DFT results

We ran DFT-r2SCAN on YVO4 (space group I41/amd) (remark: without LO-TO splitting) and found that its top zone-centre optical mode is 914 cm-1. As measured, it has a highest zone-centre phonon of 891 cm⁻¹ (powder, FT-Raman).